Calculated properties

We ran DFT-PBEsol on monoclinic CaO<sub>5</sub>Si<sub>2</sub> and found that its energy of formation is -2.98 eV/atom. Measurements on CaO5Si2 (P-1) find a formation enthalpy of -3.217 eV per atom (by high-temperature oxide melt calorimetry).